Ba2WO5 in Pnma, +1.5% biaxial strain in the (001) plane; HSE12s; calculated min. direct gap 4.520 eV; vs experiment: unstrained Ba2WO5 (Pnma): band gap = 3.9 eV (powder, UV-vis diffuse reflectance)